Calculated properties

We ran HSE06 on chalcopyrite AgInTe2 (pressure: 1 GPa) (remark: without LO-TO splitting) and found that its maximum zone-center phonon frequency (no LO-TO splitting) is 171 cm⁻¹. Experiment gives AgInTe2 (I-42d) at ambient pressure a highest zone-centre phonon of 168 cm⁻¹ (far-infrared reflectivity).
When infinite-layer SrCuO2 (space group P4/mmm) (-1.6% biaxial strain in the (001) plane) is calculated with PBEsol (remark: without LO-TO splitting), the maximum zone-center phonon frequency (no LO-TO splitting) is 581 cm⁻¹. In the lab, unstrained SrCuO2 (Cmcm) shows a highest zone-centre phonon of 580 cm⁻¹ (single crystal, polarized far-infrared reflectivity fit).
We ran PET-OMat-S (machine-learned potential) on Sr2Se3 (space group I41md) (pressure: 4 GPa) (remark: without LO-TO splitting) and found that its maximum zone-center phonon frequency (no LO-TO splitting) is 206 cm⁻¹.
When Sr2V3O9 (space group Cc) is calculated with r2SCAN+U (remark: without LO-TO splitting), the maximum zone-center phonon frequency (no LO-TO splitting) is 974 cm⁻¹.
When LiErP4O12 (space group C2/c) is calculated with r2SCAN (remark: without LO-TO splitting), the maximum zone-center phonon frequency (no LO-TO splitting) is 1327 cm⁻¹.
We ran PBEsol+SOC on CaCuTeF (space group P4/nmm) (under biaxial strain of +1.5% in the (001) plane) (remark: without LO-TO splitting) and found that its maximum zone-center phonon frequency (no LO-TO splitting) is 272 cm⁻¹.
When Ta2Al (space group I4/mmm) is calculated with HSE06 (remark: without LO-TO splitting), the maximum zone-center phonon frequency (no LO-TO splitting) is 306 cm⁻¹.
When MnFe(BO3)2 (space group P-1) is calculated with r2SCAN+U (remark: without LO-TO splitting), the maximum zone-center phonon frequency (no LO-TO splitting) is 1278 cm⁻¹.
When ZnNiScO4 (space group C2/c) is calculated with r2SCAN+U (remark: without LO-TO splitting), the maximum zone-center phonon frequency (no LO-TO splitting) is 658 cm⁻¹.
We ran PBEsol on Sr2ZrO4 (space group Pbam) (remark: without LO-TO splitting) and found that its maximum zone-center phonon frequency (no LO-TO splitting) is 620 cm⁻¹.
We ran PBEsol on ZnMoO4 (space group P21/c) (-1.5% biaxial strain in the (001) plane) (remark: without LO-TO splitting) and found that its maximum zone-center phonon frequency (no LO-TO splitting) is 1000 cm⁻¹. Measurements on unstrained ZnMoO4 (P2/c) find a highest zone-centre phonon of 878 cm⁻¹ (powder, FT-Raman).
We ran PET-OMat-S+D3(BJ) (machine-learned potential) on Zr2Sn3S6Se4 (space group P3m1) (remark: without LO-TO splitting) and found that its maximum zone-center phonon frequency (no LO-TO splitting) is 341 cm⁻¹.
We ran r2SCAN+U on ScTi2VO6 (space group P1) (remark: without LO-TO splitting) and found that its maximum zone-center phonon frequency (no LO-TO splitting) is 653 cm⁻¹.
When CsHgAsS3 (space group P21/c) is calculated with r2SCAN+rVV10 (remark: without LO-TO splitting), the maximum zone-center phonon frequency (no LO-TO splitting) is 391 cm⁻¹.
When B1 PbTe is calculated with PBE+D3 (remark: without LO-TO splitting), the maximum zone-center phonon frequency (no LO-TO splitting) is 47 cm⁻¹. In the lab, it shows a highest zone-centre phonon of 31.46 cm⁻¹ (rocksalt, 296 K, inelastic neutron scattering).
When C5H5N3O (space group P-1) (pressure: 8 GPa) is calculated with r2SCAN+D3(BJ) (remark: without LO-TO splitting), the maximum zone-center phonon frequency (no LO-TO splitting) is 3565 cm⁻¹.
We ran HSE06 on SrRu2GeAs (space group I4mm) (remark: without LO-TO splitting) and found that its maximum zone-center phonon frequency (no LO-TO splitting) is 288 cm⁻¹.
When Cu2GaAlSe4 (space group I-4) ([110], [001] shear strain component = +1.8%) is calculated with PET-OMAD-S (machine-learned potential) (remark: without LO-TO splitting), the maximum zone-center phonon frequency (no LO-TO splitting) is 342 cm⁻¹.
We ran PBEsol on AlBAs2 (space group P-4m2) (under biaxial strain of -1% in the (001) plane) (remark: without LO-TO splitting) and found that its maximum zone-center phonon frequency (no LO-TO splitting) is 612 cm⁻¹.
We ran PBEsol on B4PAsSb2 (space group R3m) (remark: without LO-TO splitting) and found that its maximum zone-center phonon frequency (no LO-TO splitting) is 749 cm⁻¹.
We ran PET-OMAD-S (machine-learned potential) on Na2CsNbO4 (space group I-42m) (-1% biaxial strain in the (001) plane) (remark: without LO-TO splitting) and found that its maximum zone-center phonon frequency (no LO-TO splitting) is 788 cm⁻¹.
We ran PBEsol+D3 on CsNa2Bi (space group Fm-3m) (remark: without LO-TO splitting) and found that its maximum zone-center phonon frequency (no LO-TO splitting) is 151 cm⁻¹.
When LaCuTa2O7Cl (space group P4/mmm) is calculated with r2SCAN (remark: has imaginary modes; without LO-TO splitting), the maximum zone-center phonon frequency (no LO-TO splitting) is 1030 cm⁻¹.
We ran PBEsol on HgIn4As4O (space group R3m) (remark: without LO-TO splitting) and found that its maximum zone-center phonon frequency (no LO-TO splitting) is 504 cm⁻¹.